Calculated properties

* Cd2OTe (I-42d): r2SCAN r²SCAN bandgap excluding SOC 0.07 eV
* C9H8N4 (P42/n): r2SCAN r²SCAN bandgap excluding SOC 6.19 eV
* C8H17Cl4N3O4Sn (Ima2): r2SCAN r²SCAN bandgap excluding SOC 4.11 eV
* CaYCuS3 (Pnma): r2SCAN r²SCAN bandgap excluding SOC 1.23 eV
* α-LiNbWO6: r2SCAN r²SCAN bandgap excluding SOC 2.87 eV
* C13H14FeO5 (P-1): r2SCAN r²SCAN bandgap excluding SOC 3.95 eV
* TiNF (Pmmn): r2SCAN r²SCAN bandgap excluding SOC 0.93 eV
* C16H12N2O4PbS (P-1): r2SCAN r²SCAN bandgap excluding SOC 2.16 eV
* C8H16Au2N8Pt (P-1): r2SCAN r²SCAN bandgap excluding SOC 2.01 eV
* YAsS4 (P-1): r2SCAN r²SCAN bandgap excluding SOC 1.70 eV
* RbNaMgP2O7 (Pna21): r2SCAN r²SCAN bandgap excluding SOC 5.07 eV
* Rb2ThBr4Cl2 (C2/m): r2SCAN r²SCAN bandgap excluding SOC 4.59 eV
* AuAsSe4 (P-1): r2SCAN r²SCAN bandgap excluding SOC 1.02 eV
* C10H7Br2NO2 (P-1): r2SCAN r²SCAN bandgap excluding SOC 3.35 eV
* RbLiTlCl3 (P21/m): r2SCAN r²SCAN bandgap excluding SOC 4.28 eV
* La3NpO8 (Cmcm): r2SCAN r²SCAN bandgap excluding SOC 1.13 eV
* C6H4O4N2·2H2O (P-1): r2SCAN r²SCAN bandgap excluding SOC 2.71 eV
* FrKNaSb (P-3m1): r2SCAN r²SCAN bandgap excluding SOC 0.70 eV
* C7H13InO2 (P-1): r2SCAN r²SCAN bandgap excluding SOC 3.08 eV
* C12H19Cl2N3OPd (P-1): r2SCAN r²SCAN bandgap excluding SOC 2.96 eV
* KY2AgS4 (Cmcm): r2SCAN r²SCAN bandgap excluding SOC 1.66 eV
* Ag2MgSiS4 (I-42m): r2SCAN r²SCAN bandgap excluding SOC 1.98 eV
* SnNb(PO4)3 (R3c): r2SCAN r²SCAN bandgap excluding SOC 3.60 eV
* CeHCl5 (C2/c): r2SCAN r²SCAN bandgap excluding SOC 1.66 eV
* Ca2ZnSnF8 (P2/m): r2SCAN r²SCAN bandgap excluding SOC 3.62 eV
* Ba2SrPoO6 (R-3): r2SCAN r²SCAN bandgap excluding SOC 2.46 eV
* RbNa2Sn2Br7 (Imm2): r2SCAN r²SCAN bandgap excluding SOC 1.30 eV
* C7H12O4 (P-1): r2SCAN r²SCAN bandgap excluding SOC 4.24 eV
* K5CuO2S (P4/mmm): r2SCAN r²SCAN bandgap excluding SOC 1.59 eV
* KGe3AsP2 (Pmc21): r2SCAN r²SCAN bandgap excluding SOC 1.23 eV
* SrPb5S6 (C2/m): r2SCAN r²SCAN bandgap excluding SOC 1.28 eV
* vacancy-ordered double perovskite Cs2PtCl6 (Fm-3m): r2SCAN r²SCAN bandgap excluding SOC 2.19 eV; vs lab value: optical gap 2.16 eV (powder)